CuGaO2 in Pna21 by HSE → electronic dielectric constant 4.12, RI 2.03, refractive index anisotropy (Δn) 0.067, reflectance in the transparent region below the gap 0.116, electronic part of the polarisability (α_el) 5.80 Å³ per formula unit
CsCdAlP2 in Cccm by r2SCANh → electronic dielectric constant 6.09, wavenumber of the lowest optical phonon at the Γ point 14 1/cm, maximum phonon frequency ω_max at Γ (with NAC) 417 1/cm
Ag2CdSiSe4 in I-42m by HSE → electronic dielectric constant 6.56, RI 2.56, refractive index anisotropy (Δn) 0.016, reflectance in the transparent region below the gap 0.192, electronic part of the polarisability (α_el) 31.4 Å³ per formula unit
monoclinic Li2Sn(OH)6·2H2O in P2_1/c by r2SCAN and r2SCAN+rVV10 → electronic dielectric constant 2.56, ε_ionic 3.04, RI 1.60, refractive index anisotropy (Δn) 0.027, reflectance in the transparent region below the gap 0.053, electronic part of the polarisability (α_el) 13.3 Å³ per formula unit
hexagonal Na2MgSn in P6_3/mmc by HSE → electronic dielectric constant 15.2, RI 3.89, refractive index anisotropy (Δn) 0.788, reflectance in the transparent region below the gap 0.350, electronic part of the polarisability (α_el) 21.7 Å³ per formula unit
rhombohedral CoIrF6 in R-3 by HSE → electronic dielectric constant 2.88, RI 1.70, refractive index anisotropy (Δn) 0.030, reflectance in the transparent region below the gap 0.067, electronic part of the polarisability (α_el) 9.16 Å³ per formula unit
trigonal Ba3MnHf2O9 in P-3m1 by r2SCAN+U and HSE06 → electronic dielectric constant 4.88, ε_ionic 23.4, RI 2.21, refractive index anisotropy (Δn) 0.008, reflectance in the transparent region below the gap 0.142, electronic part of the polarisability (α_el) 27.4 Å³ per formula unit
trigonal SrMg2FeH8 in P-3m1 by r²SCAN → electronic dielectric constant 4.18, ε_ionic 7.77, RI 2.05, refractive index anisotropy (Δn) 0.047, reflectance in the transparent region below the gap 0.118, electronic part of the polarisability (α_el) 13.9 Å³ per formula unit
clinopyroxene CaFeSi2O6 by HSE06, on the structure from r2SCAN+U → electronic dielectric constant 3.00
La3Sc2Ga3O12 garnet by r2SCANh → electronic dielectric constant 3.84, wavenumber of the lowest optical phonon at the Γ point 84 1/cm, maximum phonon frequency ω_max at Γ (with NAC) 714 1/cm
PbPdF4 in I4/mcm by r²SCAN → electronic dielectric constant 3.46, ε_ionic 9.24, RI 1.86, refractive index anisotropy (Δn) 0.067, reflectance in the transparent region below the gap 0.091, electronic part of the polarisability (α_el) 10.1 Å³ per formula unit
hexagonal WMoS4 in P-6m2 by r2SCAN and r2SCAN+rVV10 → electronic dielectric constant 11.2, ε_ionic 0.06, RI 3.35, refractive index anisotropy (Δn) 1.375, reflectance in the transparent region below the gap 0.292, electronic part of the polarisability (α_el) 20.0 Å³ per formula unit
orthorhombic Al2SnSe4 in Cccm by HSE → electronic dielectric constant 8.05, RI 2.84, refractive index anisotropy (Δn) 0.218, reflectance in the transparent region below the gap 0.229, electronic part of the polarisability (α_el) 29.8 Å³ per formula unit
Pb5Zr3Ti2O15 in Cmm2 by r²SCAN (remark: has imaginary modes) → electronic dielectric constant 5.76, RI 2.40, refractive index anisotropy (Δn) 0.067, reflectance in the transparent region below the gap 0.169, electronic part of the polarisability (α_el) 51.0 Å³ per formula unit, maximum polar LO phonon wavenumber 790 1/cm [experiment: PbZr0.6Ti0.4O3 (alloy, R3m): refractive index = 2.45 (film, at 800 nm, ellipsometry)]
triclinic NaLi2BP2O8 in P-1 by HSE → electronic dielectric constant 2.38, RI 1.54, refractive index anisotropy (Δn) 0.035, reflectance in the transparent region below the gap 0.046, electronic part of the polarisability (α_el) 11.1 Å³ per formula unit
monoclinic BaNiFeF7 in Cc by r2SCAN+U and HSE06 → electronic dielectric constant 2.50, ε_ionic 6.53, RI 1.58, refractive index anisotropy (Δn) 0.032, reflectance in the transparent region below the gap 0.051, electronic part of the polarisability (α_el) 10.4 Å³ per formula unit
monoclinic Mg4MnS5 in C2/m by r2SCAN and HSE06 → electronic dielectric constant 5.30, ε_ionic 11.0, RI 2.30, refractive index anisotropy (Δn) 0.005, reflectance in the transparent region below the gap 0.156, electronic part of the polarisability (α_el) 24.8 Å³ per formula unit
monoclinic ZnNiP2O7 in P2_1/c by HSE → electronic dielectric constant 2.96, RI 1.72, refractive index anisotropy (Δn) 0.025, reflectance in the transparent region below the gap 0.070, electronic part of the polarisability (α_el) 11.2 Å³ per formula unit
CsSnPS4 in Pnma by HSE → electronic dielectric constant 5.08, RI 2.25, refractive index anisotropy (Δn) 0.301, reflectance in the transparent region below the gap 0.148, electronic part of the polarisability (α_el) 26.0 Å³ per formula unit
trigonal AlSiTe3 in P-31m by r²SCAN → electronic dielectric constant 9.50
monoclinic K3Al2As3 in P2_1/m by HSE → electronic dielectric constant 5.96, RI 2.44, refractive index anisotropy (Δn) 0.368, reflectance in the transparent region below the gap 0.175, electronic part of the polarisability (α_el) 32.4 Å³ per formula unit
monoclinic Bi2Si2O7 in C2/m by HSE → electronic dielectric constant 3.82, RI 1.95, refractive index anisotropy (Δn) 0.139, reflectance in the transparent region below the gap 0.104, electronic part of the polarisability (α_el) 17.6 Å³ per formula unit
triclinic CeHf7O16 in P1 by HSE → electronic dielectric constant 4.59, RI 2.14, refractive index anisotropy (Δn) 0.045, reflectance in the transparent region below the gap 0.132, electronic part of the polarisability (α_el) 35.8 Å³ per formula unit
tetragonal CsBa2SnS4Cl in I4/mcm by HSE → electronic dielectric constant 4.18, RI 2.04, refractive index anisotropy (Δn) 0.131, reflectance in the transparent region below the gap 0.118, electronic part of the polarisability (α_el) 33.1 Å³ per formula unit